Calculated properties

compound; space group; case; method; volume per atom [Å^3/atom]; experiment
rhombohedral NaAg2AlF6; R-3; -; WC; 12.6; -
NiPd3Ga; C2/m; -; r²SCAN; 13.9; -
cubic HfMnCoRh; F-43m; under uniaxial strain of +0.5% in the [001] direction; r²SCAN; 14.9; -
L10 NiFe; P4/mmm; -1.5% uniaxial strain along [100]; DFT-LDA; 10.2; unstrained NiFe (P4/mmm): volume = 11.49 Å³/atom (diffraction)
triclinic Au2N4TeSe; P-1; P-1 configuration, 100% heteroatomic pairs; HSE06+D3; 26.4; -
monoclinic Sc3TeS; P2_1/m; -; r²SCAN; 21.2; -
monoclinic Cr2Rh5; C2/c; -; r²SCAN; 13.6; -
B2 NiGa; -; -; DFT-LDA; 11.5; volume = 12.09 Å³/atom (diffraction)
monoclinic ZnN2H4Te; P2_1; -; r2SCAN+rVV10; 12.8; volume = 13.15 Å³/atom (293 K, diffraction)
monoclinic Ba4RhAu; P2_1/c; -; r²SCAN; 44.8; -
cubic NaBaHgSb; F-43m; -; r²SCAN; 32.6; -
orthorhombic MgAl3SiP5; C222_1; -; r2SCAN+rVV10; 20.5; -
hexagonal Hf6SnBi2; P-62m; P-62m configuration, 50% heteroatomic pairs; PET-MAD-S 1.6 (machine-learned potential); 22.8; -
rhombohedral Fr2KGa3F12; R-3m; -; r²SCAN; 16.6; -
orthorhombic YMgInS4; Imma; -; r²SCAN; 23.4; -